{"compound": "Sb(0001) in contact with B2O3(01−11)", "method": "r²SCAN+rVV10", "remark": "this method failed a lab check: a work of adhesion's change between two substrates", "work of separation (WoS) [J m-2]": 0.18, "adhesion work (no more than twice the surface energy of the metal) [J m-2]": 0.18, "contact angle θ [°]": 114}
{"compound": "MgO", "space_group": "Fm-3m", "system": "Al on Mg's site next to N on O's site", "method": "DFT-HSE06", "remark": "Al_Mg–N_O(+4) may not be converged; shallow levels aren't counted", "highest thermodynamically stable charge state [e]": 4}
{"compound": "Ba2LiAuAs2", "space_group": "P-6m2", "system": "+1% biaxial strain in the (10-10) plane", "method": "DFT-r2SCAN", "min. optical phonon freq. at Γ (imag. as negative) [cm⁻¹]": 60.66}
{"compound": "La3TiBi5", "space_group": "P63/mcm", "method": "r²SCAN+rVV10", "incompressibility [GPa]": 60}
{"compound": "alpha-stannous telluride", "system": "free holes", "method": "HSE06 + SOC", "absolute Seebeck coefficient S(T = 300 K) at doping level N = 1e+20 cm⁻³ [uV/K]": 69, "absolute Seebeck coefficient S(T = 300 K) at doping level N = 1e+21 cm⁻³ [uV/K]": 37}
{"compound": "Cd3(BO3)(PO4)", "space_group": "Pna21", "method": "DFT-r2SCAN", "conduction-band effective mass along b [m_e]": 0.38, "electron effective mass along c [m_e]": 0.39, "electron mass parallel to the a-axis [m_e]": 0.46}
{"compound": "TaFeB", "space_group": "P-62m", "method": "DFT-r2SCAN", "Ta c-axis RMS displacement at 298 K [Å]": 0.045, "square root of the mean-square displacement (MSD) of Ta along an axis normal to c at 298 K [Å]": 0.046, "Fe c-axis RMS displacement at 298 K [Å]": 0.061, "square root of the mean-square displacement (MSD) of Fe along an axis normal to c at 298 K [Å]": 0.049, "B c-axis RMS displacement at 298 K [Å]": 0.063, "square root of the mean-square displacement (MSD) of B along an axis normal to c at 298 K [Å]": 0.066}
{"compound": "D019 WIr3", "method": "r²SCAN+D3(BJ)-ATM", "ΔH_f [eV/atom]": -0.36}
{"compound": "Cs2AgAl3F12", "space_group": "R-3m", "method": "r²SCAN+rVV10", "magnetic moment per atom [Bohr magnetons per atom]": 0.00}
{"compound": "In2Ga2As3Sb", "space_group": "P3m1", "system": "ε_[1-100] = +1.6%, uniaxial", "method": "DFT-r2SCAN", "min. optical phonon freq. at Γ (imag. as negative) [cm⁻¹]": 30.83}
{"compound": "Y3ScO6", "space_group": "R-3", "system": "free carriers (electrons)", "method": "r²SCAN + SOC", "absolute Seebeck coefficient S(T = 600 K) at doping level N = 1e+18 cm⁻³ [uV/K]": -579, "absolute Seebeck coefficient S(T = 600 K) at doping level N = 1e+19 cm⁻³ [uV/K]": -384, "absolute Seebeck coefficient S(T = 600 K) at doping level N = 1e+20 cm⁻³ [uV/K]": -216, "absolute Seebeck coefficient S(T = 600 K) at doping level N = 1e+21 cm⁻³ [uV/K]": -132}
{"compound": "Au3Zn", "space_group": "Immm", "method": "MACE-MPA-0 (machine-learned potential)", "incompressibility [GPa]": 122}
{"compound": "LaAg3Al", "space_group": "I4mm", "method": "DFT-r2SCAN", "DOS at the Fermi level [per eV per atom]": 0.69}
{"compound": "CaIr2B2", "space_group": "Fddd", "method": "r²SCAN+SOC", "atomic volume [Å3/atom]": 14.6, "experiment": "volume = 14.59 Å³/atom (diffraction)"}
{"compound": "ZnNiOS", "space_group": "P63mc", "method": "DFT-r2SCAN", "calculated bandgap energy [eV]": 1.56}
{"compound": "Na3PaF7", "space_group": "Cm", "method": "DFT-r2SCAN", "ΔH_f [eV/atom]": -3.51}
{"compound": "SrNiAuP", "space_group": "P4/nmm", "method": "DFT-r2SCAN", "DOS at the Fermi level [per eV per atom]": 0.49}
{"compound": "Nb4S3Se2Te3", "space_group": "P3m1", "method": "rVV10", "DOS within ~0.4 eV of E_F [states/eV per atom]": 0.811}
{"compound": "ScHf3Zn8", "space_group": "P3m1", "method": "DFT-r2SCAN", "N(E_F) including spin-orbit coupling [per eV per atom]": 0.61, "E_coh with spin-orbit coupling [eV/atom]": 3.11}
{"compound": "FeC6O4Cl2·3H2O", "space_group": "C2/c", "method": "r²SCAN+U+rVV10 shifted to the HSE06 gap", "refractive index n (λ → ∞)": 2.06, "high-frequency dielectric constant": 4.23, "real part of the complex refractive index at 589 nm": 1.95, "birefringence Δn at long wavelengths": 0.701, "optical birefringence at 589 nm": 0.442, "direct absorption onset at α = 1 μm⁻¹ [eV]": 1.26}
{"compound": "MgCuSe2", "space_group": "Cm", "method": "rev-vdW-DF2", "remark": "doubtful: it includes the strain energy of another functional's geometry", "ΔH_f [eV/atom]": -0.61}
{"compound": "Mo0.381Cr0.619Si2", "space_group": "P6222", "system": "random solid solution", "method": "DFT-HSE06", "calculated smallest direct gap [eV]": 1.48, "calculated band-gap bowing [eV]": -0.39}
{"compound": "PbYbCuSe3", "space_group": "Pnma", "method": "DFT-r2SCAN", "magnetic moment per atom [Bohr magnetons per atom]": 0.00}
{"compound": "Sc4GeSiC", "space_group": "Cmcm", "method": "DFT-r2SCAN", "solar-weighted absorptance of an optically thick sample [%]": 53, "fraction of daylight transmitted by a 10-nm-thick film [%]": 25, "width of the energy range where the principal components of Re ε differ in sign [eV]": 0.00, "mean ε2 over 800–2500 nm (interband only, no Drude term)": 19}